Measured properties

formula	unit cell volume (measured) [Å³]
YI3 (trigonal, R-3, hexagonal axes, Z = 6)	1020
VN (NaCl type, Fm-3m, 8 atoms per cell, stoichiometric composition, X-ray diffraction)	71
C7INF4 (Pna21, 52 atoms per cell, 180 K, diffraction)	803
Cu2Mg (cubic, Fd-3m, 24 atoms per cell)	350